| Crystal | Symmetry | System | lab value | Theory | Result |
|---|---|---|---|---|---|
| Y2Ir5B4 | Fmmm | - | - | r2SCAN | reflectivity at 450 nm 48 %; reflectivity at 550 nm 49 %; reflectivity at 633 nm 50 %; reflectivity at 650 nm 50 % |
| CaBi2O6 | #162 | - | - | r2SCAN | band gap pressure coefficient 21.9 meV/GPa; calculated volume deformation potential of the band gap aV -1.77 eV; calculated volume deformation potential of the minimum direct band gap -0.87 eV; inverse volume compressibility 80.7 GPa |
| CsHf2Br9 | P2/c | - | - | r2SCAN+rVV10 | elastic constant C46 -0.4 GPa |
| LiTl(NO3)2 | #15 | - | - | r2SCAN shifted to the HSE06 gap | E_onset (direct absorption, α = 1/μm) 4.72 eV; calculated onset–gap separation (E_onset − E_gap) 0.00 eV; E_onset (direct absorption, α = 10/μm) 4.79 eV; direct optical absorption coefficient α at λ = 589 nm 0.00 per μm; ideal solar cell efficiency for a 0.5 μm thick absorber with direct absorption only 0.0 % |
| Ca5Al2Bi6 | #55 | - | - | r2SCAN+rVV10 | average Bader charge of Ca 1.39 e; average Bader charge of Al 1.22 e; average Bader charge of Bi -1.56 e |
| Sr3Pt3Zn8 | #71 | - | - | r2SCAN | reflectivity at 450 nm 50 %; reflectivity at 550 nm 58 %; reflectivity at 633 nm 63 %; reflectivity at 650 nm 64 % |
| MnNiRhSn | F-43m | - | - | r2SCAN with spin–orbit coupling | Mn orbital moment for magnetization along the a axis 0.014 μ_B; Ni orbital moment for magnetization along the a axis 0.037 μ_B; Rh orbital moment for magnetization along the a axis 0.020 μ_B |
| ordered AgHg0.5Cd0.5F4 | #22 | - | - | r2SCAN | effective DOS Nv (T = 300 K) 2.7e+20 cm^-3; splitting between the top valence band and the next same-spin band 0.00 eV; E_VBM − E_VBM(opposite spin) 0.22 eV |
| YScCTe | #186 | with the lattice vectors of YScCSe | - | PBEsol | mean nearest-neighbour distance 2.483 Å; ⟨d⟩ from the Te site to its 6 NNs 2.874 Å |
| Fe4SnSb12 | Im-3 | - | - | r2SCAN | highest pure quadrupole resonance frequency of antimony 72.4 MHz |
| tungstenite (WS2) | #194 | (0001) surface plane | WS2 (R3m): surface ionisation energy 5.74 eV (film, 1 layer) | r2SCAN+D4 | surface ionisation energy 5.5 eV |
| LaCe2Ge | #11 | - | - | r2SCAN | shortest Ce–Ce distance 2.79 Å; first-neighbor distance r(Ce–Ge) 3.09 Å; first-neighbor distance r(La–Ge) 3.19 Å |